[r2SCAN with HSE06's shift] Se₄₄Ge₃₆As₂₀ glass (remark: a learned potential made the glass): refractive index (1550 nm) = 3.249
[r2SCAN with spin–orbit coupling] monoclinic Bi₄Se₃Te₃ (space group No. 8) (remark: The undoped crystal's own electrons and holes change the coefficient by 10 μV/K or more up to 10¹⁸ per cm³ at 300 K, up to 10¹⁹ at 600 K and up to 10²⁰ at 900 K, and the second set's often at heavier doping and lower temperature too. Those values, of which some even have their sign reversed, hang on the gap, and on giving electrons and holes the same relaxation time. r2SCAN usually makes a gap too narrow. HSE06 gives these bands a gap of 0.21 eV): lowest principal conductivity over scattering time at 300 K without doping = 0.017 ×10¹⁸ per Ω m s, lowest principal conductivity over scattering time at 600 K without doping = 0.30 ×10¹⁸ per Ω m s, lowest principal conductivity over scattering time at 900 K without doping = 0.95 ×10¹⁸ per Ω m s
[DFT (r2SCAN)] NbO-type NW, neutral nitrogen monovacancy (VN), N-rich: unrelaxed defect formation energy = 3.36 eV, ΔM_tot = 0.0 μB
[DFT (PBEsol)] cubic B₆Ba (space group No. 221), barium-site strontium (SrBa), 1 in 4: calculated HOMO-LUMO gap = 0.000 eV
[DFT (PBEsol)] tetragonal CaRuSi₂ (space group No. 123): elastic constant C13 = 91.04 GPa, elastic constant C33 = 188.8 GPa, elastic constant C44 = 69.16 GPa, orientationally averaged unscreened plasma frequency = 3.856 eV, intraband plasma frequency ωp (E ∥ ab) = 3.833 eV, Drude plasma energy ħω_p along the c axis = 3.901 eV
[r2SCAN+rVV10] cubic AgBi₅S₈ (space group No. 216): cell volume per atom = 27.6 Å³ per atom
[DFT (r2SCAN)] trigonal Mg₂Sb₂Zn (space group No. 156): ΔE(VB1–VB2) = 0.00 eV
[GW (G0W0@HSE06)] monoclinic As₂Sb₄Se₃ (space group No. 12): calculated energy gap = 0.00 eV
[DFT (r2SCAN)] diamond cubic Si (space group Fd-3m), Au on Si's site next to B on Si's site: pairing energy (Au_{Si}⁺ + B_{Si}⁻ -> (Au_{Si}-B_{Si})⁰, energy cost of separating the pair) = 0.24 eV, pairing energy (Au_{Si}⁰ + B_{Si}⁻ -> (Au_{Si}-B_{Si})⁻, energy cost of separating the pair) = -0.09 eV, pairing energy (Au_{Si}⁻ + B_{Si}⁻ -> (Au_{Si}-B_{Si})²⁻, energy cost of separating the pair) = -0.48 eV
[r2SCAN+rVV10] Ir₃Si₄ (100) deposited on TiC (100): work of separation = 3.03 J/m2, shortest interatomic distance across the interface = 1.78 Å, interfacial contact potential = -0.179 eV
[MACE-MPA-0 (machine-learned potential)] cubic GaNbO₄ (space group No. 216): speed of sound (longitudinal, polycrystalline) = 6.413 km s⁻¹, transverse acoustic velocity vT in polycrystalline form = 2.593 km s⁻¹, Debye temperature (elastic) = 295.0 K
[DFT (r2SCAN)] Ni2IrCu2Zn2 (space group C2/m): ⟨q_Bader⟩(Ni) = 0.02 e, ⟨q_Bader⟩(Ir) = -0.72 e, ⟨q_Bader⟩(Cu) = 0.00 e, ⟨q_Bader⟩(Zn) = 0.34 e
[r2SCAN+rVV10] tetragonal Br₂Cl₄PoRb₂ (space group No. 87): EFG tensor eigenvalue Vzz for Br = 30.4 ×10²¹ V/m², Br-site field-gradient asymmetry parameter = 0.00, magnitude of the Br quadrupole coupling constant = 227 MHz, highest NQR transition frequency for Br = 114 MHz, EFG tensor eigenvalue Vzz for Cl = 14.1 ×10²¹ V/m², Cl-site field-gradient asymmetry parameter = 0.05
[hybrid DFT (HSE06)] tetragonal Al₂GaN₃ (space group No. 129), at 20 GPa: calculated energy gap = 4.38 eV; vs lab value: Al2GaN3 (alloy, P63mc): band gap 4.87 eV (film, optical transmittance and reflectance)
[DFT (r2SCAN)] rhombohedral Ca₂PtRh₃ (space group No. 166), at 5 GPa: lattice parameter along the a axis = 5.254 Å, lattice constant c = 13.03 Å, theoretical density = 9.340 g/cc, mean nearest-neighbour distance = 2.783 Å, minimum first-shell coordination distance d_min of Pt = 2.649 Å, first-shell Pt bond distance (max.) = 2.649 Å
[r2SCAN+U+rVV10] LiFe3O2Cl6 (space group P-3m1): bulk elastic modulus = 33 GPa
[DFT (r2SCAN)] defect pyrochlore CsO₆W₂: cell volume per atom = 15.3 Å³ per atom
[r2SCAN+rVV10] 1L-WSi₂N₄/1L-MoTeS: interlayer binding energy per unit area = 19.71 meV/Å^2, interfacial distance = 3.304 Å, potential step due to the interface dipole = -0.124 eV
[PBEsol+U] monoclinic O₃RuTi (space group No. 11), (001) surface plane, 13.4 Å film: calculated direct band gap = 0.931 eV
[hybrid DFT (HSE06)] Al₀.₂₅Si₀.₁₂₅O₀.₆₂₅ glass, aluminum-site arsenic (AsAl), mean over sites (remark: this method missed its lab check; a learned potential made the glass; HSE06 spreads holes too much in silica): -1 → 0 charge transition level above the valence band top, atoms fixed in the relaxed structure of charge state -1 = 2.23 eV, Ec − E_vert(-1→0) = 3.50 eV
[DFT (r2SCAN)] ScPd2Au (space group P4/mmm): min. optical phonon freq. at Γ (imag. as negative) = 117.8 cm-1, 300 K lattice-scattering resistivity in the basal plane = 17.44 μΩ cm, c-axis electron-phonon resistivity at 300 K = 10.88 μΩ cm, electron-phonon coupling constant λ = 0.115, electronic mean free path ℓ at 300 K = 42.73 nm
[r2SCAN+rVV10] orthorhombic O₃Sn₂Sr (space group No. 62): phonon mean-free-path at a normalised accumulated thermal conductivity of 0.5 at 300 K (Peierls–Boltzmann equation, r²SCAN) = 5.7 nm, mean κ_lat at 300 K with no phonon–isotope scattering (r2SCAN phonon BTE) = 1.84 W/mK, 4-phonon to total scattering rate ratio for heat-carrying modes (phonon BTE, r2SCAN, 300 K) = 20.8 %, r2SCAN-BTE phonon thermal conductivity at 300 K, maximised over all directions = 3.91 W/mK
[SG4] orthorhombic Al₃Ru₄W (space group No. 65): calculated energy gap = 0.00 eV
[r2SCAN with spin–orbit coupling] orthorhombic BaCaSi (space group No. 62) (remark: The undoped crystal's own electrons and holes change the coefficient by 10 μV/K or more up to 10¹⁹ per cm³ at 600 K and up to 10²⁰ at 900 K, and the second set's often at heavier doping and lower temperature too. Those values, of which some even have their sign reversed, hang on the gap, and on giving electrons and holes the same relaxation time. r2SCAN usually makes a gap too narrow. HSE06 gives these bands a gap of 0.68 eV): undoped electrical conductivity over relaxation time at 300 K = 0.00033 ×10¹⁸ per Ω m s, undoped electrical conductivity over relaxation time at 600 K = 0.068 ×10¹⁸ per Ω m s, undoped electrical conductivity over relaxation time at 900 K = 0.51 ×10¹⁸ per Ω m s